DFT results

With r2SCAN, we obtain for Mn₃Si₂Se₆ in P3̄1c (remark: without scattering by spins) a lattice thermal conductivity along the a axis at room temperature from the Boltzmann transport equation with r2SCAN of 1.95 W/(m K), a lattice thermal cond. κ_latt ∥ b (T = 300 K, r2SCAN, Boltzmann eq.) of 1.95 W/(m K), a κ_L,c(300 K) from DFT (r2SCAN) + phonon BTE of 1.20 W/(m K), an average LTC at room temperature excluding isotope scattering, from r2SCAN Boltzmann transport calculations of 1.72 W/(m K) and a largest eigenvalue of κ_lat (r2SCAN, phonon BTE, T = 300 K) of 1.95 W/(m K). With r2SCAN+rVV10 with HSE06 band edges, we obtain for the CaHBr (001) (P4/nmm)/Si (100) (Fd3̄m) heterointerface, fit 2 a valence band offset (CaHBr relative to Si) of -2.38 eV and a conduction band offset (CaHBr relative to Si) of 1.66 eV. Calculations on the (011̄1) surface plane of Nb₂C (diniobium carbide) in P3̄m1 with r2SCAN yield a surface energy σ of 2.46 J/m^2. Calculations on V₃Si₂O₈ in Pc (temperature: 300 K) with r2SCAN+U yield a phonon frequency at 50% of cumulative κ_lat (grain size 100 nm) of 113 cm-1 and a phonon frequency at 90% of cumulative κ_lat (grain size 100 nm) of 253 cm-1. Calculations on Na4H3Cl in R-3m with r2SCAN yield a m_e* (∥ ab) of 0.47 m_e and an electron effective mass along the c axis of 0.93 m_e. With r2SCAN, we obtain for Ba₅Ga₆ in P6₃/mcm a V_zz(Ga) of -4.03 ×10²¹ V/m², an electric field gradient asymmetry η at the gallium nucleus of 0.18, an abs(C_Q) for Ga of 16.7 MHz and a highest zero-field quadrupole resonance frequency of the Ga nuclei of 8.38 MHz. Calculations on the (01-111) surface of beta-As2Te3 in R-3m (ending in Te over As, from the bulk band edges) with HSE06 yield a surface ionization energy of 4.90 eV. With r2SCAN, we obtain for BaTe₃O₈ in C2/c a vibrational frequency with the highest IR intensity of 278 cm-1, a band strength A of the most intense IR absorption of 1237 km/mol, an IR intensity summed over all modes of 9679 km/mol and a highest infrared-active longitudinal optical mode frequency of 779 cm-1. Calculations on Rb₃GaSb₂ in Ibam with r2SCAN+rVV10 yield an elastic constant C44 of 6.8 GPa, an elastic constant C55 of 8.9 GPa and an elastic constant C66 of 8.7 GPa. With PBE0, we obtain for a nearest-neighbor v(Si)–P(Si) pair in zircon-type hafnium silicate (remark: P_Si–v_Si can rearrange into a lower defect; v_Si can rearrange into a lower defect) an E_bind (P(Si)⁺¹ + v(Si)⁻¹ ⇌ (P(Si)–v(Si))⁰, energy released on pairing) of 0.35 eV. With r2SCAN, we obtain for Ta2Mn3Al in P63/mmc an elastic constant C11 of 306 GPa, an elastic constant C12 of 49.6 GPa, an elastic constant C13 of 52.3 GPa, an elastic constant C33 of 315 GPa and an elastic constant C44 of 112 GPa. Calculations on p-type carriers in YTe₂ in P4/nmm with r2SCAN with spin–orbit coupling (remark: The undoped crystal's own electrons and holes change the coefficient by 10 μV/K or more up to 10²⁰ per cm³ at 300 K, up to 10²¹ at 600 K and up to 10²¹ at 900 K, and the second set's often at heavier doping and lower temperature too. Those values hang on the overlap, and on giving electrons and holes the same relaxation time. r2SCAN can close a real gap) yield a thermopower S with 1e+18 carriers/cm³ at 900 K of 2 μV/K, a thermopower S with 1e+19 carriers/cm³ at 900 K of 2 μV/K, a thermopower S with 1e+20 carriers/cm³ at 900 K of 2 μV/K and a thermopower S with 1e+21 carriers/cm³ at 900 K of 0 μV/K. With PET-MAD-S 1.6 (machine-learned potential), we obtain for Nb₃Mo₇ in C2/m a Hill shear modulus of 73.90 GPa, a VRH Young's modulus of 191.9 GPa, a Voigt-Reuss-Hill Poisson ratio ν_VRH of 0.298, a v_L (polycrystal) of 5.160 km/s, an aggregate shear-wave velocity V_S of 2.766 km/s and a Debye temperature from elastic wave velocities of 362.4 K. In the lab, Nb0.3Mo0.7 (alloy, bcc, Im-3m) shows a Debye temperature of 442 K (calorimetric). With r2SCAN with spin–orbit coupling, we obtain for PdSiSe₃ in C2/m (remark: The undoped crystal's own electrons and holes change the coefficient by 10 μV/K or more up to 10¹⁸ per cm³ at 900 K, and the second set's often at heavier doping and lower temperature too. Those values hang on the gap, and on giving electrons and holes the same relaxation time. r2SCAN usually makes a gap too narrow) a σ/τ (undoped, best-conducting axis, 600 K) of 0.00021 ×10¹⁸ per Ω m s, a σ/τ (undoped, best-conducting axis, 900 K) of 0.018 ×10¹⁸ per Ω m s, a σ_2/τ (undoped, 600 K) of 0.00020 ×10¹⁸ per Ω m s, a σ_2/τ (undoped, 900 K) of 0.013 ×10¹⁸ per Ω m s, an undoped electrical conductivity normalised by relaxation time τ (third principal axis, 600 K) of 5.8e-05 ×10¹⁸ per Ω m s and an undoped electrical conductivity normalised by relaxation time τ (third principal axis, 900 K) of 0.0039 ×10¹⁸ per Ω m s. Calculations on ScMgHfFe in P4mm with r2SCAN yield an average iron spin moment with its induced spin polarisation included of 0.96 μB. With r2SCAN, we obtain for CoPd6Au in P4/mmm an abs(m_spin) on Co (SOC) of 2.34 μB and a net spin moment with SOC of 3.77 μB per formula unit. Calculations on the point defect Zr(Sc) in ScAlCO in P6₃mc with HSE06 yield an E(+1/0) - E_VBM of 1.98 eV and an E_CBM - E(+1/0) of 0.19 eV. With r2SCAN, we obtain for the (101) surface of CuFeS2 in I-42d (ending in Cu over S and Cu and, on the other side, ending in S over Fe, S and Fe) a mean surface excess energy per unit area of 0.66 J/m^2 and an isotropic part of the mean tensile surface stress of -0.2 N/m. With r2SCAN, we obtain for the (116) surface plane of SrIr₂As₂ in I4/mmm a surface energy σ of 0.76 J/m^2. With r2SCAN with spin–orbit coupling, we obtain for p-type carriers in Zr₂Ni₂AlBi in I4̄2d (remark: The undoped crystal's own electrons and holes change the coefficient by 10 μV/K or more up to 10¹⁹ per cm³ at 600 K and up to 10²⁰ at 900 K, and the second set's often at heavier doping and lower temperature too. Those values, of which some even have their sign reversed, hang on the gap, and on giving electrons and holes the same relaxation time. HSE06 gives these bands a gap of 0.68 eV) a thermopower S with 1e+18 carriers/cm³ at 900 K of -301 μV/K, a thermopower S with 1e+19 carriers/cm³ at 900 K of -157 μV/K, a thermopower S with 1e+20 carriers/cm³ at 900 K of 383 μV/K and a thermopower S with 1e+21 carriers/cm³ at 900 K of 242 μV/K. Calculations on MgFeV(P2O7)2 in P1 with r2SCAN+U yield a V_zz(V) of -7.06 ×10²¹ V/m², an electric field gradient asymmetry η at the vanadium nucleus of 0.99, an abs(C_Q) for V of 8.88 MHz and a highest zero-field quadrupole resonance frequency of the V nuclei of 1.70 MHz. With PBEsol+DMFT at 600 K with a fixed double counting, we obtain for NaV₃S₆ in P1̄ (double counting: fixed, bands: pbesol, kelvin: 600) a smaller of the magnetic-ion shares of the valence and conduction band edge states in DMFT, taken as 0 when no gap exists or a wide band sets it of 0.00 %. Calculations on RhVTe₄ in Cm with r2SCAN+rVV10 yield a mean Bader charge on rhodium atoms of -0.23 e, a mean Bader charge on vanadium atoms of 1.12 e and a mean Bader charge on tellurium atoms of -0.22 e. Calculations on Ba2Au4In3Sb in P-4m2 with r2SCAN yield a density of states at the Fermi level with spin-orbit coupling of 0.62 per eV per atom. Calculations on AgBiTeO₆ in P3̄1c with r2SCAN yield an electronic density of states at the Fermi level N(E_F) of 0.10 per eV per atom. Calculations on Ca₃C₆P₂ in P3̄m1 with r2SCAN yield a magnetic moment per atom of 0.00 μ_B/atom. Calculations on La₃ZnGa₂ in P3̄m1 with r2SCAN yield a free-carrier plasma energy without interband screening of 2.91 eV, a ħω of the lowest plasmon of 12.29 eV, a plasmonic quality factor −ε_1/ε_2 at 633 nm of 0.07, a solar absorptivity of the opaque material of 39 %, a visible light transmission (VLT) through a 10 nm film of 18 % and a hyperbolic spectral bandwidth Δ(ħω) of 0.00 eV. With r2SCAN, we obtain for VSi2 in I4/mmm (remark: metallic, and in good metals electrons carry most of the heat) a B/G of 1.36, a v_l of 8.85 km/s, a shear sound velocity of 5.39 km/s, an average speed of sound of 5.96 km/s, a T_D of 763 K and a minimum lattice thermal conductivity κ_min of 2.0 W/(m K). Experiment gives VSi2 (P6222) a Debye temperature of 665 K (calorimetric, low-temperature specific heat). Experiment gives VSi2 (P6422) a longitudinal speed of sound of 8.76 km/s (by ultrasonic measurement) and a transverse speed of sound of 5.54 km/s (by ultrasonic measurement). With PET-MAD-S 1.6+D3(BJ) (machine-learned potential), we obtain for C₄HN₅ in P2₁/c an average volume per atom of 12.6 Å³ per atom. As measured, it has a volume of 12.72 Å³/atom (200 K, diffraction). Calculations on Sr₆S₅Se in C2/m (+2.25% biaxial (001) strain at constant perpendicular cell length) with HSE06 yield a lowest zone-center optical phonon frequency (negative if imaginary) of 88.25 cm-1. Calculations on Sr₂AgAuBi₂ in P6̄m2 with r2SCAN+rVV10 yield an elastic constant C11 of 108 GPa, an elastic constant C12 of 53.3 GPa, an elastic constant C13 of 19.2 GPa, an elastic constant C33 of 53.3 GPa and an elastic constant C44 of 23.2 GPa. Calculations on K₃Cu₃Th₂S₇ in Cmcm with r2SCAN yield a ΔH_f of -1.53 eV atom⁻¹.